Q: What does r2SCAN+rVV10 shifted to the HSE06 gap give for MgGeTe2 (space group R-3m)?
A: The theoretical onset above band gap is 1.24 eV, the onset of direct absorption at 10 per μm is 1.98 eV, the direct absorption at 589 nm is 17 per μm and the efficiency of an ideal solar cell 0.5 μm thick by direct absorption is 5.5 %.

Task: estimate the r2SCAN result for ScTa5C4 (space group C2/m).
Answer: plasma frequency 3.16 eV, rms Fermi velocity 4.03 ×10⁵ m/s, resistivity times mean free path 21.3 ×10⁻¹⁶ Ω m², lowest plasma frequency 2.59 eV, highest plasma frequency 3.53 eV and resistivity times mean free path along best axis 17.1 ×10⁻¹⁶ Ω m²

Task: estimate the r2SCAN result for SbO5As (space group P212121).
Answer: shear modulus 45.7 GPa, Young's modulus 112 GPa, Poisson ratio 0.22, density 4.61 g/cm³, hydrostatic bulk modulus 64.6 GPa and universal anisotropy index 1.5

Task: estimate the r2SCAN result for VGa3O7 (space group R3m).
Answer: refractive indices for light polarised (across c) 1.970 and refractive indices for light polarised (along c) 1.969

Q: What does r2SCAN give for Sr3GeN3(0001) surface (space group R-3) (outermost layer 3 Sr, subsurface Ge, from the bulk band edges)?
A: The surface ionization energy is 2.66 eV.

Q: What does r2SCAN+U give for NbMnZn2O6 (space group P1)?
A: The gap slope with pressure is -27.2 meV/GPa, the theoretical gap slope with log volume is 4.33 eV, the theoretical least direct gap slope with log volume is 4.41 eV, the log moment slope with log volume is 0.29 and the hydrostatic bulk modulus is 159 GPa.

Task: estimate the r2SCAN result for CeCa2H8 (space group Immm).
Answer: electron density of states mass 31 m_e, effective density of conduction states at 300 K 4.3e+21 per cm³, distance to the next conduction band 0.00 eV, hole mass 1.2 m_e, hole density of states mass 2.4 m_e and effective density of valence states at 300 K 9.1e+19 per cm³

Task: estimate the r2SCAN with HSE06 band edges result for germanium(100) covered by MgIn (remark: this method failed its lab check).
Answer: electron barrier 0.39 eV

Q: What does r2SCAN with the coupling to phonons give for ZrIrSi (space group Pnma)?
A: The Sommerfeld coefficient γ in r2SCAN is 6.67 mJ/(mol K²).

Q: What does optB86b-vdW give for tetragonal tungsten trioxide (space group P4/nmm)?
A: The formation energy is -2.30 eV/atom.
As measured, WO3 (P21/c) has a formation enthalpy of -842.9 kJ/mol.

Task: estimate the r2SCAN result for Rh5MnS8 (space group F-43m).
Answer: mean Bader basin volume (Mn) 13.7 Å³, mean Bader basin volume (Rh) 15.1 Å³ and mean Bader basin volume (S) 19.5 Å³

Q: What does r2SCAN give for Y4MnOSe6 (space group P63mc) (at 300 K)?
A: The lattice thermal conductivity (a) is 0.53 W/(m K), the lattice thermal conductivity (b) is 0.53 W/(m K) and the lattice thermal conductivity (c) is 0.93 W/(m K).

Task: estimate the r2SCAN+rVV10 result for palladium acetate (space group P21/m).
Answer: distance to the next valence band 1.38 eV

Task: estimate the r2SCAN result for Ti8N5 (space group Pmm2) (non-spin-polarized).
Answer: density 4.99 g/cm³, cohesive energy 6.33 eV/atom and states at Fermi level 0.517 per eV per atom

Q: What does r2SCAN+rVV10 give for Cs2SiSeS2 (space group C2/m)?
A: The electrons per atom (filled shells, Cs 5p) is 6.0, the band centre from the valence band top (filled shells, Cs 5p) is -7.73 eV, the electrons per atom (filled shells, Si 3p) is 2.2, the electrons per atom (filled shells, Se 4p) is 4.9, the band centre from the valence band top (filled shells, Se 4p) is -1.01 eV and the electrons per atom (filled shells, S 3p) is 4.9.

Q: What does r2SCAN give for NiIr2Ge (space group Fmmm)?
A: The states at the Fermi level per eV per atom of its element (Ir 5d) is 0.83, the states at the Fermi level per eV per atom of its element (Ni 3d) is 0.77, the states at the Fermi level per eV per atom of its element (Ge 4s) is 0.054 and the states at the Fermi level per eV per atom of its element (Ge 4p) is 0.047.

Task: estimate the r2SCAN result for TaNbSn4 (space group I4/mcm).
Answer: site moments (Ta) 0.30 μB and site moments (Nb) -0.11 μB

Task: estimate the PET-OMAD-S (machine-learned potential) result for Mo2NbC2 (space group R-3m).
Answer: lowest optical phonon at the zone centre (negative if imaginary) 85.37 cm⁻¹

Task: estimate the r2SCAN result for Ni3VMg2Sb3 (space group Cc).
Answer: mean electron effective mass 2.50 m_e

Q: What does r2SCAN give for ZnRuMg (space group Imma)?
A: The elastic constant (C11) is 186 GPa, the elastic constant (C12) is 78.9 GPa, the elastic constant (C13) is 83.6 GPa, the elastic constant (C22) is 239 GPa, the elastic constant (C23) is 117 GPa and the elastic constant (C33) is 193 GPa.

Task: estimate the r2SCAN+U result for HgCu7Sr8F32 (space group Immm).
Answer: volume 14.4 Å³/atom

Task: estimate the PET-OMAD-S+D3(BJ) (machine-learned potential) result for As4S3O (space group P1) ((001) biaxial strain, ε = +1.5%).
Answer: volume 19.6 Å³/atom

Task: estimate the r2SCAN result for Bi2CuPt7Sb2 (space group I4/mmm).
Answer: bulk modulus 127 GPa

Task: estimate the r2SCAN result for Fe replacing Ti (Fe_Ti) in L12 Rh3Ti (substituted fraction x = 1/8).
Answer: lattice constant a 3.816 Å, mean distance from the doped site to its 12 nearest neighbours 2.683 Å and change in volume per atom -0.381 %

Task: estimate the r2SCAN result for Rh5B2 (space group C2/c).
Answer: nearest neighbours (Rh–B) 2.14 Å

Task: estimate the r2SCAN+D3(BJ)-ATM result for Nb2AlLuO8 (space group Cm).
Answer: theoretical band gap 3.58 eV

Task: estimate the HSE06 + spin-orbit coupling result for the In0.5Al0.1875Ga0.3125As/In0.1875Al0.75Ga0.0625As0.8125Sb0.1875 heterojunction, strained to InP (001).
Answer: electron barrier from the first layer into the second 0.679 eV, hole barrier from the first layer into the second 0.0565 eV, theoretical first layer's gap 0.931 eV and theoretical second layer's gap 1.67 eV

Task: estimate the r2SCAN result for PtNiLa2Si2 (space group Pc).
Answer: density 7.623 g/cm³, mean distance to the nearest neighbour 2.612 Å, lattice constant a 5.986 Å, lattice constant b 5.993 Å, lattice constant c 7.739 Å and β of the conventional cell 112.7 °

Q: What does r2SCAN+SOC give for LaCaTeSe (space group P4/mmm) ((3,3) superlattice)?
A: The theoretical band gap is 0.00 eV.

Task: estimate the HSE06 result for NpTl2Cl4F2 (space group C2/m).
Answer: theoretical band gap 3.54 eV

Task: estimate the r2SCAN+rVV10 result for orthorhombic yttrium monosilicide (111) on a monoclinic InGa3N4(010) [wurtzite (11-20)] substrate (remark: this method failed a lab check: work of separation).
Answer: work of separation 1.86 J/m²

Task: estimate the r2SCAN result for SrCuW2O8 (space group P-1).
Answer: electron density of states mass 9.0 m_e, effective density of conduction states at 300 K 6.7e+20 per cm³, distance to the next conduction band of its spin 1.94 eV, hole mass 2.2 m_e, hole density of states mass 5.0 m_e and effective density of valence states at 300 K 2.8e+20 per cm³